Q: What does r2SCAN with HSE06 band edges give for Cr on Ga's site in Ca3Ga2P4 [C2/c] (in the growth that favours it most)?
A: The formation energy with Fermi level at valence band top (charge +2) is 0.79 eV, the formation energy with Fermi level at valence band top (charge +1) is 0.39 eV, the formation energy with Fermi level at valence band top (charge 0) is 0.66 eV, the formation energy with Fermi level at valence band top (charge -1) is 1.31 eV, the formation energy with Fermi level at valence band top (charge -2) is 2.52 eV and the formation energy with Fermi level at valence band top (charge -3) is 4.65 eV.

Q: What does r2SCAN meta-GGA give for the orthorhombic ScNi2Pt9CuZn3(101) surface [Pmmm, orthorhombic] (remark: on the ScNiPt5Zn side of (101), O next to Sc, H to Pt)?
A: The energy of H2O's fragments side by side in r2SCAN is -1.21 eV.

Task: estimate the r2SCAN with spin–orbit coupling result for orthorhombic lead sulfide (PbS) [Pnma, orthorhombic] (remark: The undoped crystal's own electrons and holes change the coefficient by 10 μV/K or more up to 10¹⁸ per cm³ at 900 K, and the second set's often at heavier doping and lower temperature too. Those values hang on the gap, and on giving electrons and holes the same relaxation time. r2SCAN usually makes a gap too narrow. HSE06 gives these bands a gap of 1.31 eV).
Answer: undoped Seebeck coefficient with scattering by density of states (600 K) -184 μV/K and undoped Seebeck coefficient with scattering by density of states (900 K) -187 μV/K

Q: What does r2SCAN+rVV10 give for monoclinic CsRbMgI4 [P21/m, monoclinic]?
A: The nearest neighbours (Mg–I) is 2.70 Å, the nearest neighbours (Rb–I) is 3.69 Å and the nearest neighbours (Cs–I) is 3.80 Å.

Q: What does HSE06 hybrid DFT give for tetragonal KPaOS2 [P4/mmm, tetragonal]?
A: The computed band gap is 2.34 eV.

Q: What does r2SCAN+rVV10 give for glassy Si0.53Mg0.39B0.08O1.01N0.37 (remark: a learned potential made the glass)?
A: The harmonic heat capacity (500 K) is 1.03 J/(g K) and the harmonic heat capacity (600 K) is 1.09 J/(g K).

Task: estimate the vdW-DF-cx result for tetragonal Ru3ZnGe2 [P4/mmm, tetragonal].
Answer: density of states within about 0.4 eV of the Fermi level 0.676 states/eV per atom

Task: estimate the HSE06 hybrid DFT result for monoclinic praseodymium niobate (PrNbO4) [C2/c, monoclinic].
Answer: density 6.04 g/cm³ and energy above competing phases -93 meV/atom

In the lab, TaSe2 (P63/mmc) shows a work function of 5.5 eV (film, 4 layers, in-situ ultraviolet photoemission).
Q: What does r2SCAN+rVV10 give for the (0001) surface of 6R-TaSe2 [R3m] (ending in Se over Ta, Se and Se)?
A: The work function is 4.83 eV.

Q: What does r2SCAN+U+rVV10 give for monoclinic RbWBr6 [C2/c, monoclinic]?
A: The mean Bader charge (Rb) is 0.87 e, the mean Bader charge (W) is 2.01 e and the mean Bader charge (Br) is -0.48 e.

Task: estimate the r2SCAN meta-GGA result for monoclinic cobalt diarsenide (CoAs2) [P21/c, monoclinic].
Answer: elastic constant (C44) 99.2 GPa, elastic constant (C55) 83.2 GPa, elastic constant (C66) 125 GPa, elastic constant (C15) 16.4 GPa, elastic constant (C25) -8.1 GPa and elastic constant (C35) -46.5 GPa

Task: estimate the DFT (PBEsol) result for Cr3Si-type trimolybdenum silicide.
Answer: density of states within about 0.4 eV of the Fermi level 0.484 states/eV per atom

Q: What does HSE06 hybrid DFT give for rhombohedral LaYTeSe [R3m, rhombohedral]?
A: The computed band gap with spin-orbit coupling is 0.00 eV.

Q: What does r2SCAN meta-GGA give for orthorhombic Rh6Be5As [Cmmm, orthorhombic]?
A: The formation energy is -0.65 eV per atom.

Q: What does r2SCAN meta-GGA give for EuY3 [Imm2]?
A: The net magnetic moment is 0.00 μB per atom.

Task: estimate the v2-sregTM result for the (100) surface of CaAg2Sn [Pmmn] (12.2 Å film).
Answer: density of states within about 0.2 eV of the Fermi level 0.308 states/eV per atom

Task: estimate the r2SCAN meta-GGA result for Ir5CuGa6 [P2/m].
Answer: states at Fermi level with spin-orbit coupling 0.26 per eV per atom

Task: estimate the r2SCAN+rVV10 result for orthorhombic CaSc2O4(100) with a WC-type MoP(10-10) overlayer, fit 4.
Answer: shortest distance across 1.71 Å and interface dipole 3.13 eV

Task: estimate the HSE06 hybrid DFT result for rhombohedral calcium hafnate (CaHfO3) [R3c, rhombohedral].
Answer: volume 13.0 Å³ per atom

Q: What does r2SCAN with spin–orbit coupling give for alpha-Na2MgPb (remark: The undoped crystal's own electrons and holes change the coefficient by 10 μV/K or more up to 10²⁰ per cm³ at 300 K, up to 10²⁰ at 600 K and up to 10²⁰ at 900 K, and the second set's often at heavier doping and lower temperature too. Those values, of which some even have their sign reversed, hang on the overlap, and on giving electrons and holes the same relaxation time. r2SCAN can close a real gap. HSE06 gives these bands no gap)?
A: The undoped Seebeck coefficient (300 K) is 1 μV/K, the undoped Seebeck coefficient (600 K) is -6 μV/K and the undoped Seebeck coefficient (900 K) is -25 μV/K.

Task: estimate the mBJ result for tetragonal BaCu2SiS4 [I-42m, tetragonal].
Answer: hole mass (harmonic mean over directions) 1.012 m_e

Task: estimate the r2SCAN+U result for the monoclinic Mn5O8(110) surface [C2/m, monoclinic] (O-terminated, with O and Mn beneath).
Answer: empty surface states below conduction bottom 0.35 eV and tensile surface stress averaged over directions 1.7 N/m

Q: What does r2SCAN meta-GGA give for tetragonal SrPd2Ge2 [P4/nmm, tetragonal]?
A: The plasma frequency is 5.06 eV, the rms Fermi velocity is 6.52 ×10⁵ m/s, the resistivity times mean free path is 12.8 ×10⁻¹⁶ Ω m², the lowest plasma frequency is 3.14 eV, the highest plasma frequency is 5.78 eV and the resistivity times mean free path along best axis is 9.65 ×10⁻¹⁶ Ω m².

Q: What does PBEsol+DMFT give for the neutral Zr self-interstitial in trigonal Sc3Zr3MnAs2 [P31m, trigonal] (27-atom cell)?
A: The largest lasting moment of a d shell in the paramagnet is 0.434 μB and the largest instantaneous moment of a d shell is 2.056 μB.